DFT results

| crystal | symmetry | system | observed | theory | remark | result |
|---|---|---|---|---|---|---|
| MgPd3Au4 | C222 | - | - | r2SCAN | - | unscreened plasma energy of free electrons 5.60 eV; least unscreened plasma energy over polarisations 5.47 eV; plasmonic quality −ε1/ε2 at 633 nm 0.45; sunlight absorbed by an opaque piece 34 %; daylight through a 10 nm film 29 %; width of hyperbolic range 0.00 eV |
| Sc-Ni-Cu compound ScNi4Cu | F-43m | neutral Cu vacancy defect, 24-atom cell, from the pure elements | - | MS2 | doubtful: it includes the strain energy of another functional's geometry | formation energy 1.71 eV |
| pyrite-type PbO2 | - | at 600 K | - | r2SCAN | - | lattice thermal conductivity 2.4 W/(m K); isotopically pure lattice thermal conductivity 2.4 W/(m K); lattice thermal conductivity in 100 nm grains 2.2 W/(m K); lattice thermal diffusivity 0.79 mm²/s; isochoric heat capacity 3.04 MJ/(m³ K); heat capacity weighted anharmonic linewidth percent of frequency 6.6 |
| Na3Cd2CoO6 (sodium cadmium cobalt oxide) | C2/m | - | - | r2SCAN+U shifted to the HSE06 gap | - | refractive index at 589 nm (along b) 1.05; refractive index at 589 nm (nearly perpendicular to the bc plane) 2.23; refractive index at 589 nm (at 8° from c) 2.46 |
| Li-Ir-Bi compound LiIr4Bi12 | Im-3 | - | - | r2SCAN+rVV10 | - | volume 27.0 Å³/atom |
| Ba2CaY2C3 (barium calcium yttrium carbide) | P2_1/m | - | - | r2SCAN | - | net magnetic moment 0.00 μB/atom |
| ordered Bi2Se1.5S1.5 | Pmc2_1 | substitutional Pb impurity at the Bi site, site 2a at 0 0.09 0, in the growth that favours it most | - | r2SCAN+rVV10 with HSE06 band edges | - | formation energy with Fermi level in mid gap 0.14 eV |
| VMo2TaS8 (vanadium molybdenum tantalum sulfide) | Pmm2 | +4.5% shear strain between [010] and [100] | - | PBEsol+DMFT | - | largest lasting moment of a d shell in the paramagnet 0.292 μB; largest instantaneous moment of a d shell 1.798 μB; mass enhancement of the quasiparticles 1.156 |
| Ni2MnTaO6 (nickel manganese tantalum oxide) | R3 | - | - | r2SCAN+rVV10 | - | density of states within about 0.2 eV of the Fermi level 0.341 states/eV per atom; spin polarisation near the Fermi level 100 %; largest spin moment on one atom 3.529 μB |
| Ga-Sn compound Ga2Sn3 | I4/mmm | - | - | r2SCAN | elastically unstable | elastic constant (C11) 48.4 GPa; elastic constant (C12) 56.2 GPa; elastic constant (C13) 46.6 GPa; elastic constant (C33) 59.1 GPa; elastic constant (C44) 5.7 GPa; elastic constant (C66) 19.9 GPa |
| cubic Sc2O3 | Ia-3 | defect pair of a H interstitial defect and a H interstitial defect | - | r2SCAN | - | transition level above valence band (+2/0) 2.59 eV; transition level above valence band (0/-2) 3.30 eV |
| delafossite AgAlO2 | R-3m | conduction-band electrons | - | HSE06 + spin-orbit coupling | - | Seebeck coefficient at 600 K (doping 1e+18 per cm³) -532 μV/K; Seebeck coefficient at 600 K (doping 1e+19 per cm³) -336 μV/K; Seebeck coefficient at 600 K (doping 1e+20 per cm³) -156 μV/K; Seebeck coefficient at 600 K (doping 1e+21 per cm³) -49 μV/K |
| Cu-In-Sn compound Cu8In3Sn | Cm | neutral In vacancy defect (next to 12 Cu and 4 In), 36-atom cell | - | LDA | - | density of states within about 0.4 eV of the Fermi level 0.303 states/eV per atom |
| CoMn2O6 | P-31m | - | - | HSE06 | - | sizes of the largest moments within atomic spheres (Mn) 2.68 μB; sizes of the largest moments within atomic spheres (Co) 1.12 μB |
| Zr2GeAsTe2 | P-4m2 | - | - | r2SCAN+rVV10 | - | calculated band gap 0.00 eV |
| GeO2 | Ama2 | at 300 K | - | r2SCAN | - | frequency below which heat is carried in 100 nm grains (50%) 77 cm-1 |
| CsMoF5 | C2/c | - | - | r2SCAN+U | - | quadrupole coupling size (Mo) 0.863 MHz; highest NQR line (Mo) 0.255 MHz |
| LiAlH4 | P21212 | - | LiAlH4 (P21/c): volume = 11.47 Å³/atom (diffraction) | r2SCAN | - | volume 8.3 Å³/atom |
| VFeRhZn | F-43m | - | - | r2SCAN | - | nearest neighbours (Fe–Zn) 2.55 Å; nearest neighbours (V–Fe) 2.55 Å; nearest neighbours (V–Rh) 2.55 Å |
| KNi2Se3 (potassium nickel selenide) | R-3m | - | - | r2SCAN | - | hole mass (in the ab plane) 1.4 m_e; hole mass (along c) 2.4 m_e |
| tetragonal SnO2(110)/wurtz-stannite AgCd2GaS4(100) | - | - | - | r2SCAN+rVV10 with HSE06 band edges | - | valence offset (film less substrate) -2.06 eV; conduction offset (film less substrate) -1.43 eV |
| CrZn3Se4 | P-43m | spins alternating (111) planes | - | HSE06 | - | net magnetic moment 0.00 μB/atom |
| Fm-3m Ir(100) on Fm-3m LaN(100) | - | - | - | r2SCAN+rVV10 | - | shortest distance across 2.13 Å; interface dipole 3.09 eV |
| TiS3 (titanium sulfide) | P2_1/m | - | volume = 18.12 Å³/atom (293 K, diffraction) | r2SCAN+rVV10 | - | volume 18.6 Å³/atom |